[WC] K2TaNbO6 (Imm2): volume = 12.7 Å³ per atom
[vdW-DF2] CdHg2Zn2S5 (R3m): volume = 26.0 Å³ per atom
[r2SCAN+rVV10] Cs2CaHgCl6 (Fm-3m): volume = 30.2 Å³ per atom
[PET-OMAD-S (machine-learned potential)] LuWO4 (P2/c), at 10 GPa: volume = 11.2 Å³ per atom
[PBEsol] In2BP3 (I-4m2), -0.5% biaxial strain in the (001) plane: volume = 19.9 Å³ per atom
[r²SCAN] LiYbAs (Pnma): volume = 19.9 Å³ per atom
[r²SCAN] Y3Sc5O4 (C2): volume = 17.3 Å³ per atom
[r²SCAN] Ra2YO3Cl (P4/nmm): volume = 21.6 Å³ per atom
[rev-vdW-DF2] HfSTe (Aem2): volume = 26.6 Å³ per atom
[HSE06] Co2HfGa (P4/mmm), (001) biaxial strain, ε = +3%: volume = 13.7 Å³ per atom
[PBEsol] Zr3Ir6Fe2Co (C2/m): volume = 14.6 Å³ per atom
[vdW-DF3-opt2] Zn2In2S5 (R3m): volume = 22.1 Å³ per atom [lab value: volume = 22.00 Å³/atom (diffraction)]
[r²SCAN] Rb3ZrF8 (I-42m): volume = 17.9 Å³ per atom
[r2SCAN+D4] Bi2Mo2O9 (P2_1/c): volume = 14.8 Å³ per atom [lab value: volume = 14.81 Å³/atom (diffraction)]
[r2SCAN+rVV10] BaHfSe3 (Pnma): volume = 27.1 Å³ per atom
[r²SCAN] MgAs2O6 (P-31m): volume = 10.0 Å³ per atom
[r²SCAN] Ti2Au2In (P4/mbm): volume = 18.4 Å³ per atom
[r²SCAN] SrMgZnAl (F-43m), at 1.5 GPa: volume = 22.7 Å³ per atom
[r²SCAN] Y4SiO8 (C2/m), at 6 GPa: volume = 13.2 Å³ per atom
[r²SCAN] FeSi-type CrSi: volume = 12.3 Å³ per atom [lab value: volume = 12.33 Å³/atom (diffraction)]
[r²SCAN] CuAgAuIn (F-43m): volume = 17.0 Å³ per atom
[r2SCAN+U] CsMo(AsO4)2 (P-1): volume = 17.4 Å³ per atom
[r²SCAN] NaAlS2 (C2): volume = 32.6 Å³ per atom
[r²SCAN] GdPtGa2 (Cmcm): volume = 18.6 Å³ per atom
[r²SCAN] Ba2Al3GaTe8 (P-42m): volume = 36.0 Å³ per atom
[HSE06] ZrTiGe2O8 (Immm), at 5 GPa: volume = 10.2 Å³ per atom
[r²SCAN] ZrTi2Ga4 (I4/mmm): volume = 16.5 Å³ per atom
[r²SCAN] ReGaSi (I4mm): volume = 13.6 Å³ per atom
[r²SCAN] LaIrGa3 (I4mm): volume = 19.9 Å³ per atom
[r²SCAN] YSc2N3 (P-3m1): volume = 12.5 Å³ per atom
[r²SCAN] CaPtGaAl2 (I4mm): volume = 19.2 Å³ per atom
[MACE-MPA-0 (machine-learned potential)] Cu2ZnGeTe4 (I-42m): volume = 28.4 Å³ per atom